CsTlOsCl6 [No. 5] by r2SCAN+rVV10 shifted to the HSE06 gap → refractive index at 589 nm (along b) 0.71, refractive index at 589 nm (along a) 1.64, refractive index at 589 nm (perpendicular to the ab plane) 1.89
Heusler CuAuZn2 by r2SCAN → energy of formation -0.16 eV/atom
Ni(VO)2(PO4)2 [P21/c] by r2SCAN+U → electrons per atom (filled shells, Ni 3d) 8.2, band centre from the valence band top (filled shells, Ni 3d) -3.63 eV, electrons per atom (filled shells, V 3d) 2.9, band centre from the valence band top (filled shells, V 3d) -3.61 eV, electrons per atom (filled shells, P 3p) 1.0, band centre from the valence band top (filled shells, P 3p) -6.47 eV
PdAuBi [No. 63] by r2SCAN → nearest neighbours (Au–Au) 2.80 Å, nearest neighbours (Pd–Bi) 2.80 Å
ZrCo3Ge3 [No. 69] by r2SCAN → volume 13.6 Å³/atom
HfRh6Sn [No. 123] by r2SCAN → states at Fermi level with spin-orbit coupling 0.69 per eV per atom
anatase TiO2, temperature: 300 by r2SCAN → lattice thermal conductivity in its best direction at 300 K by the Boltzmann equation in r2SCAN 11.95 W/(m K), mean lattice thermal conductivity with one isotope of each element at 300 K by the Boltzmann equation in r2SCAN 9.93 W/(m K), share of the heat-carrying phonons' scattering that is by four-phonon collisions at 300 K by the Boltzmann equation in r2SCAN 12.0 %, free path beyond which half of the heat is carried at 300 K by the Boltzmann equation in r2SCAN 22.8 nm, lattice thermal conductivity along a at 300 K by the Boltzmann equation in r2SCAN 11.95 W/(m K), lattice thermal conductivity along b at 300 K by the Boltzmann equation in r2SCAN 11.95 W/(m K); vs measured: TiO2 (I41/amd): thermal conductivity 13.9 W/(m K) (film, 345 nm, in the basal plane, 295 K, beam-offset time-domain thermoreflectance)
K3Mn2USe6 [No. 12] by r2SCAN+rVV10 → other spins edge below the valence band top 1.05 eV, other spins edge above the conduction band bottom 0.62 eV
Y3AgO6 [No. 2] by r2SCAN → theoretical band gap 1.43 eV
Au2O(SeO3)2 [No. 32] by r2SCAN+rVV10 → bulk modulus 43 GPa
CaRhPd2Ga4 [R-3m] by r2SCAN → interband ε2 (0.5 eV) 46, interband ε2 (0.75 eV) 32, interband ε2 (1 eV) 23, interband ε2 (1.25 eV) 21, interband ε2 (1.5 eV) 19, interband ε2 (2 eV) 11
double perovskite Sr2MgMoO6 [No. 14], 300 K by r2SCAN → frequency below which heat is carried in 100 nm grains (50%) 105 cm-1, frequency below which heat is carried in 100 nm grains (90%) 370 cm-1